Simulation summary

PBE run on Ho2Cr2C3 (C2/m) finished: calculated density = 8.38 g/cm^3, formation energy with respect to competing phases = -82 meV per atom, total DOS at the Fermi energy = 0.67 per eV per atom
PBEsol with the coupling to phonons run on Cu₂Sr (I4₁/amd, no. 141) finished: electronic heat capacity coefficient γ_el = 3.65 mJ/(mol K²)
PBEsol run on anatase titanium dioxide (remark: without LO-TO splitting) finished: top zone-centre optical mode = 622 cm⁻¹ [observed: highest zone-centre phonon = 639 cm⁻¹ (anatase, powder, Raman)]
PET-OMAD-S (machine-learned potential) run on Cd₂MgTe₃ (I4̄m2, no. 119) finished: E_f = -0.53 eV atom⁻¹
PBEsol on HSE06 bands+SOC run on cubic cadmium sulphide (F4̄3m, no. 216) finished: spherically averaged electron mobility μ_n (300 K) = 385.0 cm² V⁻¹ s⁻¹, mean mobility of electrons parallel to the strained plane at room temperature = 385.0 cm² V⁻¹ s⁻¹, out-of-plane component of the electron mobility μ_n under in-plane strain (300 K) = 385.0 cm² V⁻¹ s⁻¹, 300 K hole mobility μ_p, avg. over crystal directions = 29.24 cm² V⁻¹ s⁻¹, in-plane averaged hole mobility μ_h (strained plane, T = 300 K) = 29.24 cm² V⁻¹ s⁻¹, μ_h,⊥ (⊥ to strained plane, T = 300 K) = 29.24 cm² V⁻¹ s⁻¹ [observed: electron mobility = 20 cm²/(V s) (sphalerite); CdS (wurtzite, P63mc): hole mobility = 50 cm²/(V s) (300 K)]
r²SCAN run on Sn₂Rh₂SrBa (P4/nmm, no. 129) finished: calculated density = 6.69 g/cm^3, energy of cohesion = 4.20 eV atom⁻¹, total DOS at the Fermi energy = 0.79 per eV per atom
r2SCAN with independent particles and HSE06's gap run on HfNa₅As₃ (P2₁/c, no. 14) finished: maximum theoretical power conversion efficiency (PCE) of a solar absorber layer 100 nm thick = 13.0 %
r2SCAN+rVV10 run on Rb2MgBr4 (I4/mmm) finished: E_f = -1.88 eV atom⁻¹
PBEsol run on AlB₂P₂As (I4̄m2, no. 119), +1.5% uniaxial strain along [001] finished: min. optical phonon freq. at Γ (imag. as negative) = 144.7 cm⁻¹, lattice thermal conductivity (κ_xx + κ_yy + κ_zz)/3 at room temperature = 109.2 W/m·K, in-plane (⊥ c) lattice thermal conductivity at room temperature = 131.0 W/m·K, direction-averaged lattice contribution to the thermal conductivity at room temperature with every element isotopically pure = 111.3 W/m·K
r2SCAN+rVV10 run on Cu₂CsCl₃ (Cmcm, no. 63) finished: calculated density = 4.14 g/cm^3, formation energy with respect to competing phases = 23 meV per atom, energy of cohesion = 3.37 eV atom⁻¹
r2SCAN+U fit to orders, Monte Carlo run on CsCoF4 (P4/mbm) finished: Néel temperature from energy mapping = 218 K
PBEsol, Reuss's bound at 300 K run on OsY₃ (Pnma, no. 62) finished: PBEsol Reuss bulk modulus K_R at room temperature = 67.1 GPa
r²SCAN run on PdGeS (P2₁3, no. 198) finished: magnetization M = 0.00 Bohr magnetons per atom
PBEsol run on MoNb (Pm3̄m, no. 221) finished: bulk resistivity at room temperature = 4.1 uOhm cm
PBEsol run on wurtzite magnesium telluride finished: min. optical phonon freq. at Γ (imag. as negative) = 36.30 cm⁻¹
r²SCAN run on SrAl2GeO6 (P21) finished: magnetization M = 0.00 Bohr magnetons per atom
r2SCAN+rVV10 with independent particles and HSE06's gap, at long wavelengths run on Sn₃SiS₂F₆ (P31m, no. 157) finished: long-wavelength birefringence in the independent-particle approximation = 0.113, static refractive index in the independent-particle approximation = 2.34
PBE0 run on ScTl₃F₆ (P2₁/c, no. 14) finished: calculated band gap E_g = 5.89 eV
HSE06 run on Be₂CaAs₂ (P3̄m1, no. 164), (112̄0) surface plane, 5.7 Å film finished: calculated lowest direct bandgap = 1.782 eV
PET-OMAD-S (machine-learned potential) run on ReTa (P4/nmm, no. 129) finished: E_f = -0.15 eV atom⁻¹
r²SCAN run on Pa₉Li (C2/m, no. 12), (0 0 1) surface plane finished: surface energy σ = 0.41 J m-2
PBEsol run on dhcp silver, -4.5% biaxial strain in the (0001) plane (remark: doubtful) finished: E(ε) − E(0) = 61.43 meV per atom
r²SCAN run on HfV3N4 (P4/mmm) finished: min. optical phonon freq. at Γ (imag. as negative) = -139.9 cm⁻¹
PET-OMAD-S (machine-learned potential) run on cubic tantalum carbide, at 8 GPa finished: incompressibility = 338 GPa [observed: TaC (Fm-3m) at ambient pressure: bulk modulus = 330 GPa]
the Bethe-Salpeter equation (on r2SCAN's bands) run on Na3O(N3) (R-3m) finished: S_1 exciton binding energy (BSE) = 1.315 eV, splitting between the lowest singlet and the lowest bright exciton = 142 meV, total oscillator strength f_tot of the first bright exciton = 0.74 per nm³, lowest bright exciton oscillator strength for optimally polarised light = 2.2 per nm³, exciton singlet–triplet splitting = 1095.3 meV
r2SCAN+rVV10 run on Cu2MnTe2 (C2/c) finished: cell volume per atom = 23.1 A^3/atom
r²SCAN run on GaCa₂SiC₆ (P3m1, no. 156) finished: magnetization M = 0.00 Bohr magnetons per atom
r²SCAN run on Ga₃AuCo (P4/nmm, no. 129) finished: incompressibility = 115 GPa
PBE run on HgSbS₂Cl (Pnma, no. 62) finished: calculated density = 5.510 g/cm^3, mean nearest-neighbour (NN) spacing = 2.548 Å, lattice constant a = 8.794 Å, unit-cell parameter b = 4.083 Å, length of lattice vector c = 14.16 Å, mean bond length at the Hg site for 6-fold coordination = 2.880 Å
r²SCAN run on Mn₂LiSbTe (P4mm, no. 99) finished: maximum magnetic moment on an individual atom = 4.11 μ_B, spontaneous magnetization = 0.00 T, energy of the lowest non-ferromagnetic order relative to the ferromagnetic state = -349 meV per magnetic atom
r²SCAN run on wurtzite indium phosphide, -1% uniaxial strain along [0001] finished: min. optical phonon freq. at Γ (imag. as negative) = 52.95 cm⁻¹
PBE run on LuRu2Si2 (I4/mmm) (remark: doubtful: it includes the strain energy of another functional's geometry) finished: E_f = -0.84 eV atom⁻¹